Within DFT (r2SCAN), cubic elpasolite Cs₂NaYF₆ (remark: without LO-TO splitting) is found to have a top optical phonon of 468 cm⁻¹. In experiments on it, the highest zone-centre phonon is 468 cm⁻¹.
Within HSEsol, monoclinic CsZn₂AlTe₄ (space group P2/c) (remark: without LO-TO splitting) is found to have a top optical phonon of 343 cm⁻¹.
Within DFT (PBEsol), tetragonal La₃CuN (space group P4/mmm) (remark: without LO-TO splitting) is found to have a top optical phonon of 370 cm⁻¹.
Within hybrid DFT (HSE06), orthorhombic MnFe₂Ge₃ (space group Cmmm) (remark: doubtful; without LO-TO splitting) is found to have a top optical phonon of 311 cm⁻¹.
AuMgBi (space group F-43m) (at 3 GPa) was studied in DFT (PBEsol) (remark: without LO-TO splitting), where its top optical phonon equals 190 cm⁻¹.
Within DFT (PBEsol), tetragonal Co₅Al₄Si (space group P4/mmm) (remark: without LO-TO splitting) is found to have a top optical phonon of 413 cm⁻¹.
orthorhombic InPO₄ (space group Cmcm) (fixed BiPO₄ cell) was studied in r2SCAN+D3(BJ) (remark: without LO-TO splitting), where its top optical phonon equals 1001 cm⁻¹.
monoclinic Ag₃PdNi (space group P2/m) was studied in EAM (force field) (remark: without LO-TO splitting), where its top optical phonon equals 217 cm⁻¹.
Within MACE-MPA-0 (machine-learned potential), orthorhombic TaNb₃AsBi₃ (space group Pmm2) (remark: without LO-TO splitting) is found to have a top optical phonon of 199 cm⁻¹.
Mg₇Si₂O₈(OH)₆ phase A was studied in DFT (r2SCAN) (remark: without LO-TO splitting), where its top optical phonon equals 3655 cm⁻¹.
Within DFT (r2SCAN), orthorhombic Ag₂Cr₃Hf₄Si₃O₂₄ (space group Pnc2) (remark: without LO-TO splitting) is found to have a top optical phonon of 1111 cm⁻¹.
Within r2SCAN+rVV10, Ag2CdSnS4 (space group Pmn21) (remark: without LO-TO splitting) is found to have a top optical phonon of 352 cm⁻¹.
tetragonal Co₄Pt (space group I4/m) was studied in MEAM (force field) (remark: without LO-TO splitting), where its top optical phonon equals 248 cm⁻¹.
Within r2SCAN+U, orthorhombic Y₃MoO₇ (space group C222₁) (remark: has imaginary modes; without LO-TO splitting) is found to have a top optical phonon of 814 cm⁻¹.
monoclinic CaCd₅Se₆ (space group C2/m) was studied in PET-OMat-S (machine-learned potential) (remark: without LO-TO splitting), where its top optical phonon equals 177 cm⁻¹.
CdThMo3O12 (space group P63/m) was studied in DFT (r2SCAN) (remark: without LO-TO splitting), where its top optical phonon equals 983 cm⁻¹.
Within DFT (r2SCAN), orthorhombic MgAlTiS₄ (space group Imma) (remark: has imaginary modes; without LO-TO splitting) is found to have a top optical phonon of 397 cm⁻¹.
triclinic C₈H₇O₉Tb (space group P1̄) was studied in r2SCAN+rVV10 (remark: without LO-TO splitting), where its top optical phonon equals 3514 cm⁻¹.
Mg3TiRh4 (space group P4/mmm) was studied in PET-OMat-S (machine-learned potential) (remark: without LO-TO splitting), where its top optical phonon equals 332 cm⁻¹.
trigonal Zr₂TaSe₄Te₂ (space group P3m1) was studied in rVV10 (remark: without LO-TO splitting), where its top optical phonon equals 252 cm⁻¹.
Within DFT (r2SCAN), monoclinic Ca₃AlGa₂Si₂NbO₁₄ (space group C2) (remark: without LO-TO splitting) is found to have a top optical phonon of 998 cm⁻¹.
orthorhombic HfNi₆Al (space group Amm2) was studied in MACE-MPA-0 (machine-learned potential) (remark: without LO-TO splitting), where its top optical phonon equals 296 cm⁻¹.
Li2CdSiO4 (space group Pmn21) was studied in DFT (r2SCAN) (remark: without LO-TO splitting), where its top optical phonon equals 932 cm⁻¹.
Within DFT (PBEsol), monoclinic BaSrPb₄Te₆ (space group C2/m) (-3.6% strain along [010], no Poisson relaxation) (remark: without LO-TO splitting) is found to have a top optical phonon of 145 cm⁻¹.